ordered Ta0.5Nb0.5N (P-6m2) was studied in vdW-DF-C09, where its average DOS within approximately ±0.2 eV of the Fermi level equals 0.076 states/eV per atom.

Within GGA-PBE, CaPd2P2 (I4/mmm) is found to have an average DOS within approximately ±0.2 eV of the Fermi level of 0.359 states/eV per atom.

TaRuCN (P3m1) was studied in WC, where its average DOS within approximately ±0.2 eV of the Fermi level equals 0.354 states/eV per atom and its average band velocity magnitude at E_F equals 5.795 10⁵ m/s.

Within GGA-PBE, ordered MoGe0.5Sn0.5 (P3m1) is found to have an average DOS within approximately ±0.2 eV of the Fermi level of 0.411 states/eV per atom and an average band velocity magnitude at E_F of 3.493 10⁵ m/s.

Within r²SCAN, C54 TiSi2 (Fddd) (+2% biaxial strain in the (001) plane, other dimensions held) is found to have an average DOS within approximately ±0.2 eV of the Fermi level of 0.346 states/eV per atom, an intraband plasma frequency ω_p (isotropic average) of 5.151 eV, a direction-averaged ρλ of 12.85 10⁻¹⁶ Ω m², an E(ε) − E(0) of 11.70 meV per atom and an average in-plane stress (σ_xx + σ_yy)/2 (tensile > 0) of 6.374 GPa. Measurements on unstrained TiSi2 (Fddd) find a plasma energy of 4.2 eV (optical).

Nb (Im-3m) (-1% uniaxial strain along [110]) was studied in r²SCAN, where its average DOS within approximately ±0.2 eV of the Fermi level equals 1.445 states/eV per atom, its average band velocity magnitude at E_F equals 5.848 10⁵ m/s, its intraband plasma frequency ω_p (isotropic average) equals 9.298 eV, its direction-averaged ρλ equals 3.929 10⁻¹⁶ Ω m², its E(ε) − E(0) equals 0.418 meV per atom and its uniaxial stress σ (positive in tension) equals -0.672 GPa. In the lab, unstrained Nb (Im-3m) shows a plasma energy of 7.91 eV (from infrared Drude fit, optical) and a product of resistivity and mean free path of 3.72 10⁻¹⁶ Ω m² (the material constant of Mayadas et al.).

TiTa2Al (P4/mmm) (on the lattice of TiW2Al) was studied in LDA (VWN), where its average DOS within approximately ±0.2 eV of the Fermi level equals 0.942 states/eV per atom and its average band velocity magnitude at E_F equals 3.086 10⁵ m/s.

Within GGA-PBEsol, TiPd2Sn (Fm-3m) (on the lattice of TiNi2Sn) is found to have an average DOS within approximately ±0.2 eV of the Fermi level of 0.581 states/eV per atom and an average band velocity magnitude at E_F of 3.538 10⁵ m/s.

Within WC, Ru2Ni (P-3m1) is found to have an average DOS within approximately ±0.2 eV of the Fermi level of 1.387 states/eV per atom and an average band velocity magnitude at E_F of 3.650 10⁵ m/s.

Within optB86b-vdW, ordered Sn0.5Ge0.5 (P-3m1) is found to have an average DOS within approximately ±0.2 eV of the Fermi level of 0.243 states/eV per atom.

The (111) face of face-centered cubic Rh (4.4 Å film) was studied in PW91, where its average DOS within approximately ±0.2 eV of the Fermi level equals 1.979 states/eV per atom.

Within GGA-PBE, RuNi (R-3m) is found to have an average DOS within approximately ±0.2 eV of the Fermi level of 1.387 states/eV per atom and an average band velocity magnitude at E_F of 3.563 10⁵ m/s.

Within DFT-LDA, LiMgPdSn (F-43m) is found to have an average DOS within approximately ±0.2 eV of the Fermi level of 0.260 states/eV per atom and an average band velocity magnitude at E_F of 9.875 10⁵ m/s.

Ti (P6/mmm) (-1% uniaxial strain along [1-100]) was studied in GGA-PBE, where its average DOS within approximately ±0.2 eV of the Fermi level equals 0.933 states/eV per atom and its average band velocity magnitude at E_F equals 2.322 10⁵ m/s.

Within GGA-PBEsol, Na4AgAlSn2 (C2/m) (remark: doubtful) is found to have an average DOS within approximately ±0.2 eV of the Fermi level of 0.154 states/eV per atom.

ZrTe2 (P-3m1) (on the lattice of RhTe2) was studied in PBE+D3(BJ), where its average DOS within approximately ±0.2 eV of the Fermi level equals 0.419 states/eV per atom and its average band velocity magnitude at E_F equals 4.613 10⁵ m/s.

Within GGA-PBE, IrCu (P4/mmm) is found to have an average DOS within approximately ±0.2 eV of the Fermi level of 1.582 states/eV per atom, an average band velocity magnitude at E_F of 3.331 10⁵ m/s, an isotropic shear modulus μ (Hill approximation) of 72.28 GPa, an E_Hill of 196.1 GPa, a c11 of 354.2 GPa and a c12 of 185.2 GPa.

Within WC, hcp Zn (P63/mmc) (remark: doubtful) is found to have an average DOS within approximately ±0.2 eV of the Fermi level of 0.181 states/eV per atom.

Within r²SCAN, Cu3Au-type HfIr3 (+2.4% biaxial strain in the (001) plane, other dimensions held) is found to have an average DOS within approximately ±0.2 eV of the Fermi level of 0.689 states/eV per atom, an average band velocity magnitude at E_F of 4.861 10⁵ m/s, an intraband plasma frequency ω_p (isotropic average) of 5.703 eV, a basal-plane Drude plasma energy ħω_p of 5.559 eV, a Drude plasma frequency for light polarized along c of 5.982 eV and a direction-averaged ρλ of 8.563 10⁻¹⁶ Ω m².

Within GGA-PBEsol, NiAs-type SnCu (P6_3/mmc) (at 6 GPa) is found to have an average DOS within approximately ±0.2 eV of the Fermi level of 0.289 states/eV per atom, an average band velocity magnitude at E_F of 11.58 10⁵ m/s, an intraband plasma frequency ω_p (isotropic average) of 8.364 eV, a basal-plane Drude plasma energy ħω_p of 8.705 eV, a Drude plasma frequency for light polarized along c of 7.637 eV and a direction-averaged ρλ of 8.847 10⁻¹⁶ Ω m².

VNb3N4 (P-6m2) was studied in WC, where its average DOS within approximately ±0.2 eV of the Fermi level equals 0.147 states/eV per atom.

Within DFT-LDA, TaVSi (P3m1) is found to have an average DOS within approximately ±0.2 eV of the Fermi level of 0.634 states/eV per atom.

Within r²SCAN, ScAu2 (I4/mmm) is found to have an average DOS within approximately ±0.2 eV of the Fermi level of 0.340 states/eV per atom and an average band velocity magnitude at E_F of 6.038 10⁵ m/s.

The (10-10) surface of RhCo (P63/mmc) (6.8 Å film) was studied in GGA-PBEsol, where its average DOS within approximately ±0.2 eV of the Fermi level equals 1.572 states/eV per atom, its DOS spin polarization near E_F equals -29.84 % and its largest on-site spin moment equals 1.907 μ_B.